We ran r²SCAN+rVV10 on AlPSe$_4$ (P$\bar{4}$2c) (at 300 K) and found that its median mean free path of heat-carrying phonons is 9.0 nm, its v$_{median}$ of heat-carrying phonons is 2.2 km s⁻¹ and its median lifetime of heat-carrying phonons is 3.6 ps.
We ran SevenNet-0 (machine-learned potential) on Zr$_3$O (R$\bar{3}$c) (+2% biaxial strain in the (11-20) plane) and found that its E$_{strained}$ − E$_{unstrained}$ is 5.593 meV atom⁻¹ and its average in-plane stress (tensile positive) is 2.385 GPa.
When ε-NiIn (P6/mmm) is calculated with r²SCAN, the formation energy is -0.22 eV/atom. In the lab, it shows a formation enthalpy of -47.35 kJ/mol (298.15 K, experimental value quoted from Schmid).
When Ni$_5$Ir$_2$GaSi$_2$ (P4/mbm) is calculated with r²SCAN, the net spin moment is 0.08 μB/atom.
When Sc$_3$ZrSn$_2$C$_2$ (P3m1) is calculated with r²SCAN, the formation energy is -0.82 eV/atom.
When Mg3Pt12Ag (P4/mmm) is calculated with HISS, the density of electronic states g(E) within roughly 0.4 eV on either side of the Fermi level is 0.584 states/eV per atom.
We ran HSE on interstitial Co in 4H-SiC (P63mc) and found that its trap level E$_t$ − E$_v$ (0/-) is 2.01 eV and its trap depth E$_c$ − E$_t$ (0/-) is 1.13 eV.
When the (100) surface of TiRh5 (Cmmm) (7.6 Å film) is calculated with r²SCAN+D3(BJ), the surface formation energy is 3.18 J m-2.